First-principles data

Crystal	Space group	System	experimental value	Functional	Theoretical energy band gap [eV]
ordered In0.75Ga0.25Te	-	2D sheet, uniaxial strain of +1.5% parallel to the shortest primitive vector	-	HSE06@PBE	1.80
AsBiO4Y4	Cmmm, No. 65	-	-	HSE12s	0.00
A15 GaV3	-	ferromagnetically ordered	GaV3 (Pm-3n): band gap = 0 eV (a metal, no gap)	r2SCAN	0.00
Cr5Ti	Cmmm, No. 65	-	-	HSE06	0.00
CuNb2Sb3	P-4m2, No. 115	-	-	r²SCAN+SOC	0.00
NaAlS2	I-42d	-	-	HSE06	4.81
CoMn3O8	R-3m, No. 166	-	-	HSE06	2.65
CuHf3Zn2	P4/mmm, No. 123	-	-	HSE06	0.00
cattierite (CoS2)	-	-	band gap = 0 eV (a metal, no gap)	r²SCAN+D3	0.00
ordered Hf0.75Zr0.25S2	P-3m1, No. 164	-	-	DD-PBE0	1.72
MoRu3Si2	-	(110)-oriented slab, about 8 Å thick, orientation given in the ordered crystal's axes, with nickel in place of the outermost ruthenium	-	HSE06	0.00
AgIn2	Fm-3m, No. 225	-	AgIn2 (C16, I4/mcm): band gap = 0 eV (a metal, no gap)	r2SCAN	0.00
H8Si	I-4m2, No. 119	P = 0.5 GPa	-	GW (G0W0 from r²SCAN)	11.06
CaPdPb	P-62m	-	-	HSE06	0.00
BaBe2MnCl8	R-3	-	-	HSE06	5.60
K3Na3Bi7Te14	Pm	-	-	r²SCAN+rVV10	0.51
NpPdS3Sr	P21/m, No. 11	-	-	r2SCAN	0.00
BrHSr	P4/nmm, No. 129	-	-	HSE06	4.86
Al5PtZr	P4/mmm, No. 123	-	-	r2SCAN	0.00
w-AlN	-	structure relaxed at the r²SCAN level	band gap = 6.2 eV (wurtzite, 300 K, direct)	QSGW with the vertex	6.58
MoSe2Te2V	P3m1, No. 156	-	-	HSE06	0.00
MgRb2SnTe4	I-42m, No. 121	-	-	G0W0 with spin-orbit coupling	2.11
AgBr6Cs	P-1, No. 2	-	-	HSE06	0.86
AlCu4Ga3Y2	P-4m2, No. 115	-	-	r2SCAN	0.00
AlC3Cl5NS2	P-1, No. 2	-	-	HSE06	1.41
pyrite FeS2	Pa-3, No. 205	structure relaxed at the r²SCAN level	-	DD-r²SCANH	1.51
Li3SbSe4	Pna21, No. 33	-	-	r²SCAN+rVV10	1.65
LiO8Pu2Sc	Cmmm, No. 65	-	-	HSE06	2.33
GaHfPd	P-6m2, No. 187	-	-	LDA	0.00
MoPt2V	P4/mmm, No. 123	-	-	r2SCAN	0.00
LuNbSi	P4/nmm, No. 129	with the lattice vectors of YNbSi	-	HSE06	0.00
Cu2HgSeSiTe3	Cm, No. 8	ordering with Cm symmetry, 67% of pairs unlike	-	HSE06	0.74